At the HSE06 level, triclinic C$_{8}$H$_{10}$Br$_{3}$Cu$_{2}$NO$_{2}$ in P$\bar{1}$, no. 2 shows a theoretical direct band gap of 1.40 eV, a bandgap calculated with spin–orbit coupling (SOC) of 1.37 eV and a theoretical direct gap E$_{g}$,dir with spin-orbit coupling included of 1.39 eV.

According to HSE06, trigonal Hg$_{7}$Rb$_{2}$S$_{8}$ in P$\bar{3}$m1, no. 164 has a theoretical direct band gap of 1.35 eV.

At the HSE06 level, YScB2O6 in P-1 shows a theoretical direct band gap of 6.38 eV.

According to HSE06, cubic Mg$_{3}$P$_{2}$ in Ia$\bar{3}$, no. 206 has a theoretical direct band gap of 2.24 eV and a bandgap calculated with spin–orbit coupling (SOC) of 2.22 eV. Experimentally, it has a band gap of 1.6 eV (approximate value).

According to HSE06, monoclinic C$_{10}$H$_{16}$CdN$_{6}$NiO$_{2}$ in C2/c, no. 15 has a theoretical direct band gap of 5.23 eV and a bandgap calculated with spin–orbit coupling (SOC) of 5.22 eV.

At the HSE06 level, triclinic C$_{14}$H$_{17}$N$_{3}$O$_{3}$ in P$\bar{1}$, no. 2 shows a theoretical direct band gap of 2.43 eV and a bandgap calculated with spin–orbit coupling (SOC) of 2.42 eV.

At the r²SCAN+rVV10 level, triclinic C$_{8}$H$_{14}$N$_{4}$S in P$\bar{1}$, no. 2 shows a theoretical direct band gap of 3.57 eV.

At the HSE06 level, monoclinic Ba$_{2}$HOI in C2/m, no. 12 shows a theoretical direct band gap of 4.55 eV, a bandgap calculated with spin–orbit coupling (SOC) of 4.11 eV and a theoretical direct gap E$_{g}$,dir with spin-orbit coupling included of 4.52 eV.

According to HSE06, tetradymite-type Sb$_{2}$Te$_{2}$Se has a theoretical direct band gap of 0.36 eV. When it is measured, the band gap is 0.34 eV (296 K, optical transmission).

At the HSE06 level, orthorhombic VAg$_{2}$RbS$_{4}$ in Ama2, no. 40 shows a theoretical direct band gap of 2.00 eV and a bandgap calculated with spin–orbit coupling (SOC) of 1.89 eV.

According to HSE06, Cs2HgSiCl6 in Fm-3m has a theoretical direct band gap of 3.22 eV, a bandgap calculated with spin–orbit coupling (SOC) of 2.67 eV and a theoretical direct gap E$_{g}$,dir with spin-orbit coupling included of 3.20 eV.

According to HSE06, triclinic SnCsS$_{3}$ in P$\bar{1}$, no. 2 has a theoretical direct band gap of 2.95 eV, a bandgap calculated with spin–orbit coupling (SOC) of 2.92 eV, a D$_{calc}$ of 3.48 g cm⁻³ and an energy relative to competing phases of -10 meV atom⁻¹. In the lab, SnCsS3 (P-1) shows a band gap of 2.44 eV (triclinic) and a density of 3.78 g/cm³ (triclinic, single crystal, X-ray density).

At the HSE06 level, trigonal NpTl$_{3}$Br$_{2}$F$_{6}$ in P$\bar{3}$m1, no. 164 shows a theoretical direct band gap of 1.14 eV.

At the r²SCAN+U level, monoclinic VIn$_{2}$F$_{6}$ in P2$_{1}$/c, no. 14 shows a theoretical direct band gap of 0.48 eV.

According to HSE06, rhombohedral CrGaF$_{6}$ in R$\bar{3}$, no. 148 has a theoretical direct band gap of 5.31 eV.

At the r²SCAN level, trigonal GdCeO$_{2}$S in P3m1, no. 156 shows a theoretical direct band gap of 0.51 eV.

According to HSE06, RbCe2Cl6 in C2/c has a theoretical direct band gap of 1.14 eV.

According to HSE06, rhombohedral LaLi$_{2}$IO$_{6}$ in R$\bar{3}$, no. 148 has a theoretical direct band gap of 5.06 eV, a bandgap calculated with spin–orbit coupling (SOC) of 4.91 eV and a theoretical direct gap E$_{g}$,dir with spin-orbit coupling included of 5.07 eV.

At the HSE06+D3 level, CdI2-type SnSe$_{2}$ shows a theoretical direct band gap of 1.84 eV, a D$_{calc}$ of 6.21 g cm⁻³ and an energy relative to competing phases of -63 meV atom⁻¹. Experimentally, SnSe2 (P-3m1) has a smallest direct gap of 1.97 eV (CdI2 type, single crystal, 77 K, allowed direct transitions, optical absorption edge) and a density of 6.01 g/cm³ (trigonal).

According to HSE06, V2O5 in Pnma has a theoretical direct band gap of 3.73 eV and a bandgap calculated with spin–orbit coupling (SOC) of 3.56 eV. In the lab, V2O5 (Pmmn) shows a smallest direct gap of 2.3 eV (powder, diffuse reflectance). In the lab, V2O5 (orthorhombic alpha-V2O5, Pmmn) shows an optical gap of 2.47 eV (powder, UV-Vis absorption).

At the HSE06 level, orthorhombic ScCuNa$_{2}$F$_{7}$ in Pnma, no. 62 shows a theoretical direct band gap of 4.71 eV.

At the HSE06 level, monoclinic ZrTl$_{2}$I$_{2}$Cl$_{4}$ in C2/m, no. 12 shows a theoretical direct band gap of 3.43 eV, a bandgap calculated with spin–orbit coupling (SOC) of 3.05 eV and a theoretical direct gap E$_{g}$,dir with spin-orbit coupling included of 3.25 eV.

According to HSEsol, orthorhombic CaNaBr$_{5}$ in Pnma, no. 62 has a theoretical direct band gap of 2.93 eV, a bandgap calculated with spin–orbit coupling (SOC) of 2.85 eV, a D$_{calc}$ of 3.24 g cm⁻³ and an energy relative to competing phases of 35 meV atom⁻¹.

At the HSE06 level, triclinic TiKHF$_{6}$ in P1, no. 1 shows a theoretical direct band gap of 7.15 eV and a bandgap calculated with spin–orbit coupling (SOC) of 7.14 eV.

At the HSE06 level, CsGdTe4 in P4/nbm shows a theoretical direct band gap of 0.90 eV and a bandgap calculated with spin–orbit coupling (SOC) of 0.73 eV.

At the HSE06 level, HgNpO2(TeO3)2 in C2/m shows a theoretical direct band gap of 3.64 eV.

At the HSE06 level, cubic ScAgCs$_{2}$F$_{6}$ in Fm$\bar{3}$m, no. 225 shows a theoretical direct band gap of 5.96 eV and a bandgap calculated with spin–orbit coupling (SOC) of 5.65 eV.

According to HSE06, monoclinic C$_{13}$H$_{10}$N$_{2}$O in P2$_{1}$, no. 4 has a theoretical direct band gap of 3.69 eV and a bandgap calculated with spin–orbit coupling (SOC) of 3.43 eV.

According to HSE06, rhombohedral MgNa$_{2}$P$_{2}$O$_{7}$ in R32, no. 155 has a theoretical direct band gap of 6.18 eV and a bandgap calculated with spin–orbit coupling (SOC) of 6.17 eV.

At the HSE06 level, cubic Sn$_{2}$Cu$_{3}$Ge$_{3}$P$_{6}$ in I$\bar{4}$3m, no. 217 shows a theoretical direct band gap of 0.62 eV, a D$_{calc}$ of 5.23 g cm⁻³ and an energy relative to competing phases of 62 meV atom⁻¹.

At the HSE06 level, orthorhombic Na$_{3}$AsOS$_{3}$ in Cmc2$_{1}$, no. 36 shows a theoretical direct band gap of 3.40 eV and a bandgap calculated with spin–orbit coupling (SOC) of 3.40 eV.

At the HSE06 level, orthorhombic MnNaKO$_{2}$ in Cccm, no. 66 shows a theoretical direct band gap of 2.68 eV.